First-principles data

Within DFT (r2SCAN), AlGa<sub>3</sub>Sb<sub>4</sub> [Amm2, #38] (-1.2% strain applied along the [001] axis) is found to have a lowest optical phonon at the zone centre (negative if imaginary) of 45.43 cm⁻¹.
RuFeVTi [P4mm, #99] was studied in DFT (r2SCAN), where its field gradient's asymmetry (Fe) equals 0.00, its field gradient Vzz (Ru) equals 1.69 ×10²¹ V/m², its field gradient's asymmetry (Ru) equals 0.00, its quadrupole coupling size (Ru) equals 18.8 MHz and its highest NQR line (Ru) equals 5.64 MHz.
IrTa<sub>3</sub>Zr<sub>2</sub> [P6<sub>3</sub>/mmc, #194] was studied in DFT (r2SCAN) (remark: metallic, and in good metals electrons carry most of the heat), where its bulk over shear modulus equals 2.30, its longitudinal sound speed equals 4.74 km/s, its transverse sound speed equals 2.48 km/s, its mean sound speed equals 2.78 km/s, its Debye temperature equals 308 K and its minimum lattice thermal conductivity equals 0.75 W/(m K).
Within r2SCAN+rVV10, CuYRaSe<sub>3</sub> [Cmcm, #63] is found to have a hole mass (along a) of 0.39 m_e, a hole mass (along c) of 1.2 m_e and a hole mass (along b) of 1.7 m_e.
KAuPaTe3 [Cmcm] was studied in r2SCAN+rVV10, where its electron density of states mass equals 9.0 m_e, its effective density of conduction states at 300 K equals 6.8e+20 per cm³, its distance to the next conduction band of its spin equals 0.00 eV, its hole density of states mass equals 24 m_e, its effective density of valence states at 300 K equals 2.9e+21 per cm³ and its distance to the next valence band of its spin equals 0.00 eV.
Within DFT-PBEsol, Zn<sub>3</sub>Te<sub>2</sub>Cl<sub>2</sub> [I2<sub>1</sub>3, #199] is found to have a lowest optical phonon at the zone centre (negative if imaginary) of 28.78 cm⁻¹, a mean electronic relative permittivity of 6.514, a long-wavelength refractive index (mean over directions) of 2.552 and a birefringence (extraordinary less ordinary index) of 0.000.
Within r2SCAN+rVV10 with HSE06 band edges, I-42d AgAlTe2(110) on F-43m ZnTe(110) (remark: not checked against measurements) is found to have a valence offset (film less substrate) of -0.01 eV and a conduction offset (film less substrate) of -0.09 eV.
Within DFT (r2SCAN), OsCrLi<sub>4</sub>O<sub>6</sub> [C2, #5] is found to have a slowest magnon speed of 5.0 km/s.
Within DFT (r2SCAN), Co<sub>3</sub>Cr<sub>4</sub>Sc<sub>2</sub>C<sub>3</sub> [C2/c, #15] is found to have a calculated band gap of 0.00 eV.
Within PET-OMat-S (machine-learned potential), AuNaF<sub>6</sub> [R-3m, #166] (P = 1.5 GPa) (remark: without LO-TO splitting) is found to have a top optical phonon of 601 cm⁻¹.
Within r2SCAN+U+rVV10, FeCu<sub>2</sub>Cl<sub>6</sub> [Ima2, #46] is found to have a largest spin moment within a sphere of 3.89 μB and a best other order less best altermagnet of -3.4 meV per magnetic atom.
Experimentally, SnAuMg (F-43m) has a volume of 21.95 Å³/atom (diffraction). half-Heusler SnAuMg was studied in HISS, where its volume equals 22.2 Å³ per atom.
AuBa<sub>2</sub>P [Fm-3m, #225] (ε<sub>biax</sub> = -1.5% in the (111) plane) was studied in hybrid DFT (HSE06), where its calculated band gap equals 0.93 eV.
Hg<sub>3</sub>Rb<sub>2</sub>Se<sub>4</sub> [Ibam, #72] was studied in r2SCAN+rVV10 shifted to the HSE06 gap, where its calculated onset above band gap equals 0.27 eV, its onset of direct absorption at 10 per μm equals 3.07 eV, its direct absorption at 589 nm equals 0.00 per μm and its efficiency of an ideal solar cell 0.5 μm thick by direct absorption equals 14.2 %.
Within r2SCAN+rVV10, amorphous Te-Si (39 at.% Si, balance Te) (remark: a learned potential made the glass; this method failed its lab check; its conductivities tend to be low) is found to have a Allen-Feldman thermal conductivity (100 K) of 0.115 W/(m K), a Allen-Feldman thermal conductivity (150 K) of 0.123 W/(m K), a Allen-Feldman thermal conductivity (200 K) of 0.128 W/(m K), a Allen-Feldman thermal conductivity (250 K) of 0.130 W/(m K), a Allen-Feldman thermal conductivity (400 K) of 0.134 W/(m K) and a Allen-Feldman thermal conductivity (500 K) of 0.135 W/(m K).
Within DFT-PBEsol, Al<sub>3</sub>CoNb<sub>3</sub>Si<sub>2</sub> [P-62m, #189] is found to have a bulk modulus of 179 GPa.